## pyrite-type FeTe2 in Pa-3
PBEsol results
remark: without LO-TO splitting
highest zone-center phonon frequency: 262 cm⁻¹

## Al2BeC2 in P-3m1, trigonal
PBEsol results
remark: without LO-TO splitting
highest zone-center phonon frequency: 705 cm⁻¹

## zinc germanium nitride in R-3m, rhombohedral
PET-OMat-S (machine-learned potential) results
remark: without LO-TO splitting
highest zone-center phonon frequency: 594 cm⁻¹
observed: ZnGeN2 (Pna21): highest zone-centre phonon = 785.9 cm⁻¹ (single crystal, polarized micro-Raman)

## hexagonal gallium nitride, -2% uniaxial strain along [0001]
PBEsol results
remark: without LO-TO splitting
highest zone-center phonon frequency: 695 cm⁻¹
observed: unstrained GaN (P63mc): highest zone-centre phonon = 692 cm⁻¹ (300 K, inelastic x-ray scattering)

## ruthenium aluminide in Pm-3m, cubic, on the lattice of RuSi
vdW-DF-cx results
remark: without LO-TO splitting
highest zone-center phonon frequency: 362 cm⁻¹

## tetragonal zirconium dihydride
PBEsol results
remark: without LO-TO splitting
highest zone-center phonon frequency: 1306 cm⁻¹

## NbTaC in P3m1, trigonal
PET-OMAD-S (machine-learned potential) results
remark: without LO-TO splitting
highest zone-center phonon frequency: 648 cm⁻¹

## ε-titanium hydride in I4/mmm, tetragonal
PET-OMAD-S (machine-learned potential) results
remark: without LO-TO splitting
highest zone-center phonon frequency: 1335 cm⁻¹

## PbCsCl2Br perovskite in P4/mmm, tetragonal
SevenNet-l3i5 (machine-learned potential) results
remark: without LO-TO splitting
highest zone-center phonon frequency: 105 cm⁻¹

## AlB2-type scandium diboride, at 1.5 GPa
PET-MAD-S 1.6 (machine-learned potential) results
remark: without LO-TO splitting
highest zone-center phonon frequency: 716 cm⁻¹

## AuCu3-type Sn3Y in Pm-3m, cubic
PBEsol results
remark: without LO-TO splitting
highest zone-center phonon frequency: 152 cm⁻¹

## Al2GaScN4 in P-42m, tetragonal
PBE results
remark: without LO-TO splitting
highest zone-center phonon frequency: 693 cm⁻¹